Simulation summary

formula  symmetry  case  method  remark  formation enthalpy [eV per atom]  measured
orthorhombic Sm₂TiO₅  -  -  r2SCAN  -  -3.69  -
CdGeAsP  No. 24  -  r2SCAN  -  -0.15  -
XeBr₂  No. 139  -  LDA  -  -0.18  -
Ti₆RhBi₂  No. 189  -  r2SCAN  -  -0.30  -
Ba₆Ag₅Au  No. 65  -  r2SCAN  -  -0.32  -
Ti₄GaC₂  No. 166  -  r2SCAN  -  -0.57  -
rhombohedral BaTiO₃  No. 160  -  r2SCAN  -  -3.41  BaTiO3 (P4mm): formation enthalpy -1660 kJ/mol, or -3.441 eV/atom (298 K, Barin's thermochemical tables)
SnWSe5  P1  -  r2SCAN+rVV10  -  -0.42  -
BaGe₂  No. 191  -  MACE-MPA-0 (machine-learned potential)  -  -0.49  -
ScMn₂  No. 227  -  r2SCAN  -  -0.14  -
LiF₃  No. 166  -  RPA@r2SCAN  -  -1.21  -
In₄Ga₃N₇  No. 144  -  r2SCAN  -  -0.29  -
CdZn₃Se₂Te₂  No. 6  -  WC  doubtful: it includes the strain energy of another functional's geometry  -0.48  -
Os₂Al₃Ga  No. 5  -  PET-OMat-S (machine-learned potential)  -  -0.44  -
CuBi₂VO₆  No. 12  -  HSE06  doubtful: a missing or small moment may come from starting with too little spin, or none  -1.33  -
CsNa2P  Fm-3m  -  PBEsol  -  -0.18  -
BaCaCo₅Ge₄  No. 8  -  PET-OMat-S (machine-learned potential)  -  -0.30  -
KNa₂NpCl₆  No. 146  -  r2SCAN+rVV10  -  -2.29  -
IrGa  No. 62  -  r2SCAN  -  -0.35  IrGa (Pm-3m): formation enthalpy -86.6 kJ/mol, or -0.4488 eV/atom (298 K, direct synthesis calorimetry)
Zr₃Ti₃Sn₂  No. 164  SL with (m, n) = (2, 2)  MACE-MPA-0 (machine-learned potential)  -  -0.30  -
SbNOF₆  No. 146  -  r2SCAN+rVV10  -  -1.91  -
Al₈As₇P  No. 216  -  HSE06  -  -0.63  -
Cu3Si  P63/mmc  -  r2SCAN  -  -0.05  Cu3Si (phase not stated): formation enthalpy -13.6 kJ/mol
Ti₅MoRu₄  No. 123  -  PBEsol  -  -0.62  -
CaCoGa₂  No. 166  -  r2SCAN  -  -0.31  -
In₂Ta₃Cl₉  No. 12  -  r2SCAN+rVV10  -  -1.42  -
Co₃FeF₁₂  No. 2  -  r2SCAN+U  -  -2.24  -
huntite-type GdCr₃(BO₃)₄  -  -  r2SCAN+U  -  -2.75  -
Ga₅Sb₃Se₃  No. 25  -  AM05  doubtful: it includes the strain energy of another functional's geometry  -0.31  -
Sr₂Au₃Ge  No. 166  -  r2SCAN-L  -  -0.53  -
UIBr3  C2/m  -  r2SCAN+rVV10  -  -1.47  UIBr3 (phase not stated): formation enthalpy -727.6 kJ/mol (298.15 K, solution calorimetry)
BaMg₄GeSi₂  No. 123  -  SevenNet-0 (machine-learned potential)  -  -0.32  -